First-principles data

When Li2TlPdBr6 in P-1, triclinic is calculated with r2SCAN+rVV10, the largest sphere-integrated spin magnetic moment is 0.48 Bohr magnetons. When FeNi6Pd in P-6m2, hexagonal is calculated with r2SCAN, the Fe 3d electron count per atom (filled states) is 6.6, the DOS-weighted average of E − E_F over occupied Fe 3d states is -3.67 eV, the Ni 3d electron count per atom (filled states) is 8.8, the DOS-weighted average of E − E_F over occupied Ni 3d states is -2.30 eV, the Pd 4d electron count per atom (filled states) is 9.3 and the DOS-weighted average of E − E_F over occupied Pd 4d states is -3.90 eV. When Na5EuNbP4 in Cc, monoclinic is calculated with r2SCAN, the electron mass 12° off the [101] direction is 0.47 mₑ, the electron effective mass along the b axis is 1.4 mₑ and the electron mass 2° off the [10−1] direction is 1.6 mₑ. When a neutral selenium antisite on the sulfur site (Se(S)) (site 2 of 2) in a sheet of Sb2SSeTe (20-atom cell) is calculated with HSE06, the VBM depth below vacuum is 5.34 eV. When PrNi2Bi2 in P4/nmm is calculated with r2SCAN, the first-neighbor distance r(Ni–Bi) is 2.55 angstrom and the first-neighbor distance r(Pr–Ni) is 3.30 angstrom. We ran r2SCAN on Ca3Au3In in Pnma, orthorhombic and found that its first-neighbor distance r(Au–In) is 2.82 angstrom, its nearest-neighbour spacing d(Au–Au) is 2.85 angstrom and its first-neighbor distance r(Ca–Au) is 3.01 angstrom. When a native oxygen interstitial (O(i)) in calcium metagermanate wollastonite in P-1, triclinic is calculated with r2SCAN with HSE06 band edges, the 0–0 transition energy for electron capture starting from charge state -1 is 2.96 eV, the relaxation energy E_rel (electron capture, initial charge -1) is 1.49 eV, the average phonon energy for electron capture in charge state -1 is 59 meV, the lower bound on the Huang–Rhys factor S for electron capture in charge state -1 is 25.2, the classical activation energy for non-radiative electron capture by a centre of charge -1 is 0.36 eV and the E_em (radiative e⁻ capture, initial charge -1) is 1.47 eV. When Ta2CoIrGe2 in Pm is calculated with r2SCAN shifted to the HSE06 gap, the long-wavelength limit of the optical refractive index n_∞ is 4.05, the ε_∞ is 16.4, the n(589 nm) is 4.89, the birefringence Δn at long wavelengths is 0.032, the Δn(589 nm) is 0.059 and the direct absorption onset at α = 1 μm⁻¹ is 2.17 eV. We ran r2SCAN on WCo3 in P-6m2 and found that its volume per atom is 12.3 Å³ per atom. Experiment gives WCo3 (P63/mmc) a volume of 11.69 Å³/atom (diffraction). When Fe5Pd6Cu in Immm, orthorhombic is calculated with r2SCAN, the net magnetization is 1.50 μ_B/atom. When ordered Ga0.2Al0.8Sb in I-4m2, tetragonal is calculated with LDA, the m_e* is 0.16 mₑ. We ran r2SCAN on SrMg2Au in Cmcm, orthorhombic and found that its one-dimensional rms displacement of Sr atoms at 298 K is 0.116 angstrom, its one-dimensional rms displacement of Mg atoms at 298 K is 0.119 angstrom and its one-dimensional rms displacement of Au atoms at 298 K is 0.109 angstrom. When Cu2HgSiTe2Se2 in C2, monoclinic is calculated with r2SCAN+rVV10, the splitting of the top two valence bands is 0.06 eV. We ran r2SCAN on MgPd9Ga2 in P4/mmm, tetragonal and found that its reflectivity for light of wavelength 450 nm is 62 %, its reflectivity for light of wavelength 550 nm is 64 %, its reflectivity for light of wavelength 633 nm is 60 % and its reflectivity for light of wavelength 650 nm is 59 %. We ran r2SCAN on orthorhombic perovskite KHgF3(010) surface and found that its E_surf is 0.32 J/m^2. When double perovskite Cs2NaSbCl6 is calculated with TASK, the calculated largest energy gap near the Fermi level is 4.237 eV and the calculated energy gap between occupied and unoccupied states is 4.237 eV.